Sr3Ga4Sn4 (Immm) by r2SCAN → partial DOS of Sr 4d states at EF per eV and Sr atom 0.34, partial DOS of Ga 4s states at EF per eV and Ga atom 0.065, partial DOS of Ga 4p states at EF per eV and Ga atom 0.23, partial DOS of Sn 5s states at EF per eV and Sn atom 0.057, partial DOS of Sn 5p states at EF per eV and Sn atom 0.22
orthorhombic Pb5Sr3Li6 (No. 71) by r2SCAN → bare Drude plasma energy 2.86 eV, lowest bare plasma energy over all polarisations 2.08 eV, lowest plasmon energy 10.43 eV, absorptance averaged over the solar spectrum in the opaque limit 51 %, daylight transmittance of a 10 nm film 27 %, width of the hyperbolic region 0.00 eV
cubic Cr4AlCoS8 (No. 216) by r2SCAN and HSE06 → maximum thickness-shear-mode (TSM) coupling coefficient k² 0.6 %, largest effective transverse piezoelectric coefficient of a clamped film 0.18 C m⁻², energy-harvesting figure of merit FOM_max 0.32 GPa
tetragonal Co2UGe2 (No. 123) by HSE06 (remark: doubtful) → cell volume per atom 16.8 Å³ per atom; vs experimental value: Co2UGe2 (I4/mmm): volume = 15.81 Å³/atom (diffraction)
orthorhombic Ga4NiFeSc2 (No. 38) by r2SCAN → cell volume per atom 15.7 Å³ per atom
orthorhombic Pd6Ti2ZrMg3 (No. 71) by PET-OMAD-S (machine-learned potential) → frequency of the lowest Γ-point optical mode (negative values denote imaginary frequencies) 53.89 1/cm
Hf0.952W0.048Se2 (No. 164), chemically disordered alloy by HSE06 → calculated band-gap energy 0.74 eV
Ta2V4C3P3 (C2/c) by r2SCAN → bare Drude plasma energy 3.37 eV, lowest bare plasma energy over all polarisations 3.23 eV, lowest plasmon energy 22.51 eV, absorptance averaged over the solar spectrum in the opaque limit 45 %, daylight transmittance of a 10 nm film 24 %, width of the hyperbolic region 0.00 eV